Q: What does r²SCAN give for AlEu2Ge2 (space group P4/mbm)?
A: The maximum magnetic moment on an individual atom is 6.74 Bohr magnetons, the J_s is 0.00 T, the absolute value of the spin polarization at E_F is 0.0 % and the energy advantage of parallel spin alignment over the best alternative arrangement is -17 meV per magnetic atom.

Task: estimate the r²SCAN result for Ag2O4SiZn (space group Pc).
Answer: shear modulus of elasticity 18 GPa and Young's modulus of elasticity 52 GPa

Task: estimate the r²SCAN result for FLuS (space group P4/nmm).
Answer: Wulff-averaged surface energy 0.67 J/m2, percentage of total facet area from the dominant form in the equilibrium morphology 61 %, flatness of the Wulff construction 1.41, Wulff shape elongation 1, ECS sphericity 0.89 and formation energy of a 5 nm nanoparticle -3.134 eV per atom

Q: What does GFN1-xTB (tight binding) give for PtS (space group P42/mmc) (-3% biaxial strain in the (001) plane) (remark: doubtful: it relaxed to a cell whose proportions differ from the given one's by over 8%)?
A: The energy difference ΔE with respect to the unstrained lattice is 8.573 meV atom⁻¹ and the average of the two in-plane principal stresses (tension taken as positive) is -2.447 GPa.

Task: estimate the PBE result for rock salt HfN (space group Fm-3m) (+3% biaxial strain in the (001) plane).
Answer: calculated band gap E_g 0.00 eV
In experiments on unstrained HfN (Fm-3m), the band gap is 0 eV (a metal, no gap).

Q: What does PET-OMAD-S (machine-learned potential) give for full-Heusler AlAu2Sc?
A: The G_H is 25.82 GPa, the polycrystalline Young's modulus (Hill) is 72.22 GPa, the c11 is 139.9 GPa, the c12 is 107.7 GPa, the c44 is 35.45 GPa and the Poisson's ratio from the Hill-averaged bulk and shear moduli is 0.398.

Q: What does r²SCAN+rVV10, for the best-conducting or the mean polarisation give for H4Li4Pt (space group I4/m)?
A: The lowest plasmon resonance energy (max-conductivity or avg. polarization) is 2.33 eV.

Q: What does HSE06 give for Bi2Mn2Sr (space group P-3m1)?
A: The calculated band gap E_g is 0.92 eV.

Task: estimate the r²SCAN+rVV10 result for InNa7S3 (space group I4/mmm).
Answer: plasma energy (minimum over polarisation directions) 0.00 eV, solar absorptance of a flat surface 57 %, plasmonic quality factor −ε_1/ε_2 at 633 nm 0.00, reflectance R at λ = 633 nm 45 %, visible light transmittance of a film 10 nm thick 90 % and reflectance difference between polarizations at 633 nm 39 points

Q: What does r²SCAN give for bcc Nb?
A: The bulk elastic modulus is 176 GPa.
In the lab, it shows a bulk modulus of 170.7 GPa (bcc, 298 K).

Task: estimate the r²SCAN result for GeLuV (space group I4/mmm).
Answer: cell volume per atom 19.2 Å^3/atom

Q: What does r²SCAN give for antiperovskite Eu3OSn?
A: The cell volume per atom is 25.1 Å^3/atom.